{"formula": "zinc tin phosphide (ZnSnP₂)", "sg": "Aem2", "xc": "evGW0@r2SCAN", "calculated energy gap [eV]": 1.36, "experiment": "ZnSnP2 (I-42d): band gap 1.69 eV (295 K, band-to-band photoluminescence)"}
{"formula": "Nb₂MoO₆", "sg": "C2/m", "xc": "r2SCAN+U", "m_h* (34° from c*) [m0]": 3.2, "hole effective mass along b [m0]": 3.5, "m*_h (21° off [101̄]) [m0]": 9.0}
{"formula": "Sr2CuO2F2", "sg": "I4/mmm", "xc": "MACE-MPA-0 (machine-learned potential)", "volume [Å³ per atom]": 14.9}
{"formula": "Hf₃B₂N", "sg": "P3̄m1", "case": "-1.2% uniaxial strain along [0001]", "xc": "PET-OMat-S (machine-learned potential)", "volume [Å³ per atom]": 13.2}